Calculated properties

KAuF6 (R-3) by SevenNet-0+D3(BJ) (machine-learned potential) -> lowest optical phonon frequency at Γ (imaginary shown as negative) 71.64 cm⁻¹
Li2MnSnSe4 (I-4) by PBEsol -> formation energy per atom -0.69 eV/atom
Zr4CN3 (R-3m) by r2SCAN -> elongation ratio of the Wulff shape 1, flatness of the crystal's equilibrium form 1.004, largest {hkl} Wulff area fraction 96 %, mean surface energy of the equilibrium morphology 1.63 J/m^2, formation energy of a 5 nm nanoparticle -1.545 eV/atom, ECS sphericity 0.81
Pb2NdAl3O8 (Pn-3m) by r2SCAN -> Fröhlich coupling constant α for electrons 3.50, electron polaron binding energy 159 meV, valence-band Fröhlich constant 6.32, average LO phonon energy 43 meV
a-(In2O3)0.6(HfO2)0.4 by r2SCAN+rVV10 (remark: a learned potential made the glass) -> harmonic heat capacity at 500 K 0.380 J/(g K), harmonic heat capacity at 600 K 0.391 J/(g K)
Zn2V2Se3S3 (Pm) by PBEsol (remark: doubtful: it relaxed to a cell whose proportions differ from the given one's by over 8%) -> formation energy per atom -0.65 eV/atom
Ge2TeSe (Pmc21), (010) surface, ending in GeTe over GeSe by r2SCAN+rVV10 -> change in distance of the outermost Ge atoms from the slab midplane on relaxation -0.40 Å, change in distance of the outermost Te atoms from the slab midplane on relaxation 0.00 Å
Fm-3m Ir(100) on I4mm BaSrTi2O6(110) [perovskite (100)] by r2SCAN+rVV10 -> minimum interfacial distance 2.04 Å, interfacial dipole shift 1.17 eV
TcOF2 (Pnna) by r2SCAN -> mean atomic volume 14.1 A^3/atom
NaBeZnAs2 (C2/m) by r2SCAN -> ⟨V_Bader⟩(Na) 9.5 Å³, ⟨V_Bader⟩(Be) 3.0 Å³, ⟨V_Bader⟩(Zn) 14.8 Å³, ⟨V_Bader⟩(As) 32.0 Å³
double perovskite Sr2InTaO6 by HSE06 -> calculated band-gap energy 5.94 eV [measured: band gap 3.84 eV (powder, diffuse reflectance)]
AlNbO4 (Pnc2), uniaxial [100] strain of +2.4%, laterally clamped by PBEsol -> elastic strain energy 6.678 meV per atom, uniaxial stress σ (positive in tension) 8.724 GPa
orthorhombic BaZn2As2, based on the r2SCAN crystal structure by G0W0 and the Wannier-Mott model, for the lowest exciton, which may be dark or indirect (remark: with the binding by the Wannier–Mott model) -> calculated optical bandgap 0.93 eV [measured: BaZn2As2 (tetragonal ThCr2Si2-type (beta), I4/mmm): band gap 0.23 eV (ceramic, four-probe dc conductivity)]
Pt2IrTe6 (P-31m) by r2SCAN+rVV10 -> number of electrons in occupied 5d states per Pt atom 8.8, EF-referenced center of mass of the occupied Pt 5d partial DOS -4.09 eV, number of electrons in occupied 5d states per Ir atom 8.1, EF-referenced center of mass of the occupied Ir 5d partial DOS -2.99 eV, number of electrons in occupied 5s states per Te atom 1.9, EF-referenced center of mass of the occupied Te 5s partial DOS -11.82 eV
hexagonal Co(0001) on YAg(111) by r2SCAN+rVV10 -> ideal work of separation (W_sep) 2.75 J/m^2, minimum interfacial distance 2.60 Å, contact potential difference Φ(film) − Φ(substrate) 1.47 eV
TlSrI3 (Cmcm) by r2SCAN+rVV10 -> E_above_hull 11 meV per atom, energy of cohesion 3.19 eV/atom, theoretical density 5.31 g/cm³, E_form (SOC) -1.407 eV/atom
Mg2CoV2O8 (Cmce), at 600 K by r2SCAN+U -> κph 4.1 W/m-K, isotope-pure lattice thermal conductivity (LTC) 4.1 W/m-K, lattice thermal conductivity at a grain size of 100 nm 3.2 W/m-K, lattice thermal diffusivity (D_lat) 1.2 mm²/s, isochoric volumetric heat capacity 3.41 MJ/(m³ K), heat-capacity-weighted anharmonic linewidth-to-frequency ratio in percent 3.7
RbTiO(PO4) (Pna2_1), chlorine at the oxygen position, 4a site at (0.22, 0.55, 0.68) by r2SCAN with HSE06 band edges -> trap level Et − Ev (+1/0) 3.87 eV, trap depth Ec − Et (+1/0) 0.92 eV
Sr4Hf3O10 (I4/mmm), under biaxial strain of +0.5% in the (110) plane by MACE-MPA-0 (machine-learned potential) -> elastic strain energy 0.615 meV per atom, avg. in-plane stress (+ = tension) 1.330 GPa
MgMn2F6 (R-3) by HSE06 -> calculated band-gap energy 5.03 eV
SnGe4Se5 (Immm), +1% strain applied along the [001] axis by r2SCAN -> mean atomic volume 23.3 A^3/atom
Hg4Te3S (R3m) by r2SCAN+rVV10 -> interband contribution to ε2 at 3 eV 7.6, interband contribution to ε2 at 5 eV 8.4
C14H10 (P21) by rVV10 -> mean atomic volume 9.4 A^3/atom [measured: volume 10.09 Å³/atom (diffraction)]
B3PAsSb (Cm), neutral phosphorus-on-arsenic antisite, 36-site supercell, all Δμ = 0 relative to the elemental phases by HSE06 (remark: doubtful: it includes the strain energy of another functional's geometry) -> defect formation energy -0.54 eV
WPt3Cu2 (P4/mmm), (110) surface, film thickness 3.9 Å by PBEsol -> electronic DOS in a window of about ±0.2 eV centered on the Fermi energy 0.846 states/eV per atom
RhPd12Cu3 (P4/mmm) by r2SCAN -> formation energy per atom -0.03 eV/atom
C5H11Cl2NO2PtS (P1) by r2SCAN+rVV10 -> hole mass mh at 4 degrees from [1−10] 4.9 m_0, hole mass mh at 12 degrees from [101] 16 m_0, hole mass mh at 6 degrees from [11−1] 30 m_0
RbBiIF3 (C2/m) by r2SCAN -> electron m* (∥ b) 0.62 m_0, effective electron mass at 24° to the [101] direction 14 m_0, effective electron mass at 3° to the [10−1] direction 16 m_0
Mg2HfSnO6 (R3) by r2SCAN -> in-plane (ab) electron effective mass 0.43 m_0, electron effective mass along [001] 0.49 m_0
LaAg2Cl5 (C2/c) by r2SCAN+rVV10 -> E_above_hull 97 meV per atom, energy of cohesion 3.82 eV/atom, theoretical density 4.15 g/cm³
N_Si substitutional defect at the C54 TiSi2(111)/Si(001) interface, incorporated dose: 1.12x10^14 at/cm2 by HSE06 (remark: another sort of site lies lower; an idealized interface; the same calculation in r2SCAN failed its lab check) -> dopant energy on the Si lattice site in the third Si atomic layer from the interface, relative to the primary interface site 0.81 eV, energy difference, interfacial interstitial minus principal interface site -0.14 eV, energy change on moving the impurity from the main interface site to a substitutional site in the first silicon atomic layer 0.00 eV, relative energy of a dopant substituting for Si in bulk C54 TiSi2 (main interface site = 0) 3.27 eV
1T-VS2 (P-3m1) by r2SCAN+DMFT at 600 K with a fixed double counting, paramagnetic -> calculated paramagnetic-phase band gap from dynamical mean-field theory 0.0 eV, DMFT quasiparticle mass enhancement m*/mb 1.42, largest instantaneous local magnetic moment along one axis from DMFT 1.80 Bohr magnetons, DMFT long-time local moment along one axis in the paramagnetic state, maximum over sites 0.42 Bohr magnetons